Calculated properties

compound & space group & system & method & remark & result & measured \\
\hline
monoclinic Ca$_{2}$IrZn$_{2}$ & No. 12 & - & r2SCAN meta-GGA & - & stiffness matrix element C$_{46}$ 1.8 GPa & - \\
ScMnRuSi2 & I-4m2 & - & HSE06 hybrid DFT & - & calculated energy band gap 0.00 eV & - \\
orthorhombic NaLiPu$_{2}$Se$_{4}$ & No. 63 & - & r2SCAN+rVV10 & - & size of the spin moment per plutonium atom with spin-orbit interaction included 4.63 Bohr magnetons & - \\
rhombohedral Sr$_{2}$SbBr(11$\bar{2}$0) surface & No. 166 & thickness t = 4.7 Å & BEEF-vdW & - & γ$_{surf}$ 0.49 J m⁻² & - \\
cubic Nb$_{3}$Sb$_{2}$Te$_{5}$ & No. 217 & Te monovacancy (V$_\text{Te}$), Wyckoff position 8c at (0.34, 0.34, 0.34) & r2SCAN with HSE06 band edges & - & ZPL energy for electron capture by the +1 charge state 0.68 eV; Franck–Condon shift for electron capture at charge +1 0.03 eV; peak emission energy E$_{em}$ for electron capture at charge +1 (if radiative) 0.65 eV; free-to-bound emission linewidth at 300 K (electron capture in charge state +1) 0.09 eV & - \\
tetragonal YScIn$_{6}$ & No. 123 & - & r2SCAN meta-GGA & - & ω$_{p}$ (E ∥ a) 6.1 eV; ω$_{p}$ (E ∥ c) 6.1 eV & - \\
rhombohedral Ba$_{2}$Be$_{2}$HfO$_{6}$ & No. 166 & - & HSE06 hybrid DFT & - & calculated energy band gap 6.31 eV & - \\
cubic Nb$_{4}$Rh$_{4}$Sn$_{3}$Sb & No. 215 & - & HSE03 & - & calculated energy band gap 0.00 eV & - \\
L12 ScAl3 & Pm-3m & - & HSE06+D3 & - & isotropic modulus of rigidity 91.4 GPa; Young's modulus of a randomly oriented polycrystal 211 GPa; Poisson's ratio of a randomly oriented polycrystal 0.157; stiffness matrix element C11 220 GPa; stiffness matrix element C12 44.1 GPa; stiffness matrix element C13 44.1 GPa & shear modulus = 68 GPa, Young's modulus = 166 GPa (L1_2, 298 K), Poisson's ratio = 0.22 (L1_2, 298 K) \\
Pb3SnO6 & R-3 & at 1.5 GPa & PET-OMat-S (machine-learned potential) & - & volume 14.8 Å^3/atom & - \\
triclinic Sc$_{2}$Si$_{4}$O$_{11}$ & No. 2 & - & HSE06+D3(BJ) & doubtful & hole effective mass m$_{h}$* harmonically averaged over directions 5.429 m₀ & - \\
cubic BaO(100)/SiC(100) (F$\bar{4}$3m) heterostructure & - & - & r2SCAN+rVV10 with HSE06 band edges & - & conduction-band offset (film minus the substrate) 2.06 eV & - \\
RbFeInCl6 & C2 & - & r2SCAN+U+rVV10 & - & hull distance 15 meV/atom; mass per unit volume 2.96 g/cm3 & - \\
tetragonal Mn$_{2}$Si$_{3}$(102) surface & No. 116 & - & r2SCAN meta-GGA & perhaps lowered by a distortion & γ$_{surf}$ 1.29 J m⁻² & - \\
cubic Ni(111)/rhombohedral KTbS$_{2}$(0001) interface & - & - & r2SCAN+rVV10 with HSE06 band edges & this method failed a lab check: a barrier's change between two metals on one substrate; 4f levels left out & n-type SBH 2.90 eV; p-type SBH 0.243 eV & - \\
cubic NaZn$_{3}$GaSe$_{5}$ & No. 198 & - & a learned potential, on slabs that it relaxed and DFT didn't & - & area-weighted surface energy of the Wulff shape (MLIP-relaxed slabs, no DFT relaxation) 0.41 J m⁻²; fractional contribution of the dominant facet family to the Wulff surface area, using MLFF-relaxed rather than DFT-relaxed slabs 100 %; flatness of the Wulff polyhedron based on surface slabs relaxed only with a machine-learned force field 1; elongation of the Wulff construction from slabs optimized with a machine learning interatomic potential but not with DFT 1; sphericity Ψ of the Wulff construction from slabs optimized with a machine-learned interatomic potential and not with DFT 0.90 & - \\